At the MACE-MPA-0 (machine-learned potential) level, titanium telluride (TiTe2) (space group Fd-3m, #227) shows a cell volume per atom of 28.2 A^3/atom. Measurements on TiTe2 (P-3m1) find a volume of 26.76 Å³/atom (diffraction).
According to r2SCAN+rVV10, calcium lanthanum gold selenide (CaLaAuSe3) (space group Cmcm, #63) has a cell volume per atom of 25.6 A^3/atom.
According to DFT (r2SCAN), Sc7Bi intermetallic (space group Fm-3m, #225) has a cell volume per atom of 24.6 A^3/atom.
At the DFT (r2SCAN) level, Sr4Zn intermetallic (space group I4/mmm, #139) shows a cell volume per atom of 44.7 A^3/atom.
According to TM, CaSb2TiO6 (space group R3) has a cell volume per atom of 14.5 A^3/atom.
At the DFT (PBEsol) level, AlZnAsO (space group Pca21, #29) shows a cell volume per atom of 16.3 A^3/atom.
According to PET-OMat-S (machine-learned potential), Nb2RhAl3 intermetallic (space group P63/mmc, #194) has a cell volume per atom of 15.7 A^3/atom.
At the r2SCAN+rVV10 level, AcNaSiSe4 (space group P21/m, #11) shows a cell volume per atom of 27.6 A^3/atom.
At the SevenNet-0 (machine-learned potential) level, zirconium tin germanide (Zr6Sn2Ge) (space group P-62m, #189) shows a cell volume per atom of 22.5 A^3/atom.
According to DFT (r2SCAN), NiSn3Pb intermetallic (space group C2221, #20) has a cell volume per atom of 24.6 A^3/atom.
At the rMS-RPBEl level, Au2AgIn2Sn intermetallic (space group P-4m2, #115) shows a cell volume per atom of 23.1 A^3/atom.
At the SevenNet-0+D3(BJ) (machine-learned potential) level, gallium aluminum telluride (GaAl2Te3) (space group C2/m, #12) shows a cell volume per atom of 29.9 A^3/atom.